Calculated properties

[r2SCAN+rVV10] BaSnS2 (Pmn21): cell volume per atom = 28.5 Å^3/atom; vs experimental value: BaSnS2 (P21/c): volume 28.57 Å³/atom (diffraction)